cubic Rb$_{4}$ClF$_{3}$ in #221 by PET-OMAD-S (machine-learned potential) -> V/N 26.4 Å^3/atom
GaBP2 in P-4m2, at 1.5 GPa by GGA-PBEsol -> V/N 15.3 Å^3/atom
WMoRhAl5 intermetallic in P4/mmm by r2SCAN meta-GGA -> V/N 14.8 Å^3/atom
rhombohedral TlAsTe$_{2}$ in #166 by r2SCAN meta-GGA -> V/N 31.0 Å^3/atom
orthorhombic HfZr$_{2}$TiO$_{8}$ in #21, +3.6% isotropic strain within the (001) plane by GGA-PBEsol -> V/N 13.7 Å^3/atom
hexagonal TaN in #186 by MACE-MPA-0 (machine-learned potential) (remark: doubtful: it relaxed to a cell whose proportions differ from the given one's by over 8%) -> V/N 12.7 Å^3/atom [measured: TaN (P6/mmm): volume = 11.31 Å³/atom (diffraction)]
trigonal Mg(BF$_{4}$)I in #143 by r2SCAN meta-GGA -> V/N 18.7 Å^3/atom
DyB2O4Cl in P-1 by r²SCAN+rVV10 -> V/N 12.2 Å^3/atom
Mg2Zn3O5 in Cm, +1.5% uniaxial strain along [100] by DFT-LDA -> V/N 11.5 Å^3/atom
B2 RuSi by GGA-PBE -> V/N 12.7 Å^3/atom
tetragonal LaPtSi in #109 by r2SCAN meta-GGA -> V/N 22.3 Å^3/atom
tetragonal Pt$_{2}$CuZn in #123 by r2SCAN meta-GGA -> V/N 13.8 Å^3/atom
PtGeTe in P21/c by r²SCAN+rVV10 -> V/N 21.4 Å^3/atom
cubic NbV$_{3}$Fe$_{4}$Sb$_{4}$ in #215 by GGA-PBEsol -> V/N 16.0 Å^3/atom
RbCoF4 in Cm by r²SCAN+U -> V/N 14.8 Å^3/atom
tetragonal ZrNi$_{4}$P$_{2}$ in #136 by r²SCAN+rVV10 -> V/N 11.9 Å^3/atom
Sr3Fe2O5Cl2 in I4/mmm by r²SCAN+U+rVV10 -> V/N 15.3 Å^3/atom [measured: volume = 15.31 Å³/atom (diffraction)]
alpha-BeO by rSCAN -> V/N 6.8 Å^3/atom [measured: volume = 6.90 Å³/atom (diffraction)]
SrNiPdAs2 in I4/mmm by r²SCAN+rVV10 -> V/N 18.1 Å^3/atom
orthorhombic Ba$_{2}$Mg$_{3}$CdAs$_{4}$ in #21 by r²SCAN+rVV10 -> V/N 25.6 Å^3/atom
monoclinic Cd(SCN)$_{2}$ in #12 by r2SCAN meta-GGA -> V/N 18.5 Å^3/atom
tetragonal ZrFe$_{4}$Si$_{2}$ in #136, nonmagnetic calculation by r2SCAN meta-GGA -> V/N 12.3 Å^3/atom
rhombohedral ScAlN$_{2}$ in #166, -0.8% isotropic strain within the (0001) plane by GGA-PBEsol -> V/N 9.6 Å^3/atom
MoO3 in R3c by r²SCAN+rVV10 -> V/N 12.8 Å^3/atom [measured: MoO3 (Pnma): volume = 12.68 Å³/atom (diffraction)]
CuTaNbSe4 in P2/m by r²SCAN+rVV10 -> V/N 19.3 Å^3/atom
tetragonal Ba$_{4}$Sb$_{2}$O in #107 by r²SCAN+rVV10 -> V/N 36.0 Å^3/atom [measured: Ba4Sb2O (I4/mmm): volume = 33.55 Å³/atom (diffraction)]
monoclinic CaGdAgS$_{3}$ in #12 by r²SCAN+rVV10 -> V/N 22.1 Å^3/atom
c-BN, +2% isotropic strain within the (001) plane by GGA-PBEsol -> V/N 6.0 Å^3/atom [measured: unstrained BN (F-43m): volume = 5.91 Å³/atom (diffraction)]
orthorhombic CaCr$_{2}$Se$_{4}$ in #74 by r2SCAN meta-GGA -> V/N 22.6 Å^3/atom
SrIrSi in P4/nmm by r²SCAN+rVV10 -> V/N 23.8 Å^3/atom
NaCo2O4 in C2/m by r2SCAN meta-GGA -> V/N 10.5 Å^3/atom
zinc-blende CdSe in F-43m by GGA-PBEsol -> V/N 28.1 Å^3/atom [measured: CdSe (P63mc): volume = 28.05 Å³/atom (diffraction)]